First-principles data

r2SCAN run on LiAg₄Br₅ [I4/m] (remark: doubtful) finished: hole mass (harmonic mean over directions) = 0.830 m_e
r2SCAN run on Na₂BaSiS₄ [I4̄2m] finished: hole mass (harmonic mean over directions) = 1.292 m_e
GLLB-SC run on orthorhombic SnSe [Pnma], +1.12% shear strain between [010] and [001] finished: hole mass (harmonic mean over directions) = 0.350 m_e [experiment: unstrained SnSe (orthorhombic, distorted NaCl, Pnma): hole mass 0.15 m_e]
MGGAC run on Ca₆SO₂Cl₆ [P3̄1m] finished: hole mass (harmonic mean over directions) = 1.491 m_e
PBEsol run on ScIn₂AlN₄ [Amm2] (remark: doubtful) finished: hole mass (harmonic mean over directions) = 1.179 m_e
N12 run on SiSe₂ [Ibam], -1.5% uniaxial strain along [100] finished: hole mass (harmonic mean over directions) = 1.607 m_e
MS0 run on SiGeC₂ [P3m1], at 4 GPa finished: hole mass (harmonic mean over directions) = 0.556 m_e
r2SCAN+rVV10 run on MgYScHfO₆ [R3] (remark: doubtful) finished: hole mass (harmonic mean over directions) = 2.409 m_e
rev-vdW-DF2 run on As2S2Se [R3m], -1% biaxial strain in the (0001) plane finished: hole mass (harmonic mean over directions) = 0.621 m_e, energy relative to the unstrained cell = 1.843 meV/atom, mean in-plane stress, positive in tension = -1.377 GPa
r2SCAN run on CaCu₂SeS [C2/m] finished: hole mass (harmonic mean over directions) = 0.387 m_e, highest zone-centre vibration of the computed cell = 285.2 cm⁻¹, energy of mixing from CaCu2S2 and CaCu2Se2 in the P-3m1 structure = 2.901 meV/atom
PBEsol run on ZnCdTe₂ [P4̄m2], +3% uniaxial strain along [110], other dimensions held finished: hole mass (harmonic mean over directions) = 0.147 m_e, energy relative to the unstrained cell = 4.709 meV/atom, uniaxial stress, positive in tension = 1.757 GPa
TPSS run on Ca₂ScBiO₆ [R3̄] finished: hole mass (harmonic mean over directions) = 1.451 m_e
r2SCAN+D3(BJ) run on Cs₂Na₂OAt₂ [I4/mmm] (remark: doubtful) finished: hole mass (harmonic mean over directions) = 1.851 m_e
r2SCAN run on RbIBr [Cm] (remark: doubtful) finished: hole mass (harmonic mean over directions) = 0.498 m_e
SCAN run on InAlPAs [P3m1] finished: hole mass (harmonic mean over directions) = 0.221 m_e
PBEsol run on MgCuGaSe₃ [Cm] (remark: doubtful: the gap is so narrow that the bands may be inverted) finished: hole mass (harmonic mean over directions) = 0.160 m_e
r2SCAN+rVV10 run on CoI3 [C2/m], sheet, 3 layers (remark: doubtful) finished: hole mass (harmonic mean over directions) = 0.815 m_e
r2SCAN-L run on C₁₆H₁₁BrO [P2₁/c], at 3 GPa finished: hole mass (harmonic mean over directions) = 2.949 m_e
r2SCAN+rVV10 run on C5H12S4 [I-4] (remark: doubtful) finished: hole mass (harmonic mean over directions) = 3.230 m_e
r2SCAN run on MnAl₂TiO₆ [R3] (remark: not the ground state) finished: hole mass (harmonic mean over directions) = 2.255 m_e, shear modulus (Hill average) = 104.8 GPa, Young's modulus (Hill average) = 270.5 GPa, elastic constant C11 = 398.9 GPa, elastic constant C12 = 181.1 GPa, elastic constant C13 = 116.3 GPa
rev-vdW-DF2 run on Se2S [P21], -3.6% biaxial strain in the (001) plane (remark: doubtful: it relaxed to a cell whose proportions differ from the given one's by over 8%) finished: hole mass (harmonic mean over directions) = 0.513 m_e, energy relative to the unstrained cell = 7.416 meV/atom, mean in-plane stress, positive in tension = -1.333 GPa
PBEsol+D3 run on Ga₂Al₃N₅ [Imm2] finished: hole mass (harmonic mean over directions) = 0.879 m_e
r2SCAN run on RbNaO [F4̄3m] (remark: doubtful) finished: hole mass (harmonic mean over directions) = 3.404 m_e
MS2 run on RbMg₄Sb₃ [P4/mmm] finished: hole mass (harmonic mean over directions) = 0.570 m_e
r2SCAN+rVV10 run on ZrRuFeSi [F-43m] finished: hole mass (harmonic mean over directions) = 0.285 m_e
mTASK run on CsCuSi₂ [P4₂/mmc] (remark: doubtful) finished: hole mass (harmonic mean over directions) = 0.973 m_e
HSE06 run on Ba₂CaPbTi₄O₁₂ [Fmm2] finished: hole mass (harmonic mean over directions) = 2.340 m_e
vdW-DF-C09 run on AgAlGeS₄ [I4̄], +1% uniaxial strain along [001] finished: hole mass (harmonic mean over directions) = 1.247 m_e
r2SCAN run on SrLaAgSe3 [Cmcm] finished: hole mass (harmonic mean over directions) = 0.762 m_e
r2SCAN run on AgBC₄As₄ [P4̄3m] finished: hole mass (harmonic mean over directions) = 2.140 m_e, median energy of the optical transitions = 4.072 eV
r2SCAN run on layered LiCrO₂ [R3̄m], -1.6% uniaxial strain along [0001] (remark: not the ground state) finished: hole mass (harmonic mean over directions) = 3.416 m_e, largest spin moment on one atom = 2.871 μB, energy relative to the unstrained cell = 1.652 meV/atom, uniaxial stress, positive in tension = -3.378 GPa [experiment: unstrained LiCrO2 (R-3m): ordered moment 2.68 μB (for Cr, neutron diffraction)]
PBEsol run on KNaSr₂Cl₆ [R3], -2.4% biaxial strain in the (10-10) plane finished: hole mass (harmonic mean over directions) = 1.434 m_e, energy relative to the unstrained cell = 3.228 meV/atom, mean in-plane stress, positive in tension = -0.626 GPa